Calculations on TaMoN [P4/nmm, No. 129] with PET-OMAD-S (machine-learned potential) yield a lowest zone-center optical phonon frequency (negative if imaginary) of 119.2 cm-1, an isotropically averaged linear thermal expansion coefficient (TEC) at 300 K of 4.395 ×10⁻⁶ K⁻¹, a Grüneisen coefficient at a temperature of 300 K of 1.451, a heat capacity at constant pressure (300 K) of 61.44 J/(mol K) and a S(298.15 K) of 66.42 J/(mol K).
Calculations on CdCN2 [R-3m, No. 166] with PBEsol, harmonic, at constant volume yield a harmonic Cv(298 K) from PBEsol of 70.0 J/(mol K).
Calculations on Ca2MgC3N6 [C2/m] with PET-OMAD-S (machine-learned potential) yield an isotropically averaged linear thermal expansion coefficient (TEC) at 300 K of 10.76 ×10⁻⁶ K⁻¹, a Grüneisen coefficient at a temperature of 300 K of 1.081, a heat capacity at constant pressure (300 K) of 205.4 J/(mol K) and a S(298.15 K) of 202.8 J/(mol K).
As measured, RbI (Fm-3m) at ambient pressure has a heat capacity of 12.5 cal/(mol K) (298 K) and a standard entropy of 118 J/(mol K) (298.15 K, evaluated compilation). With PBEsol, we obtain for rock-salt RbI (at 2 GPa) a heat capacity at constant pressure (300 K) of 50.54 J/(mol K) and a S(298.15 K) of 108.76 J/(mol K).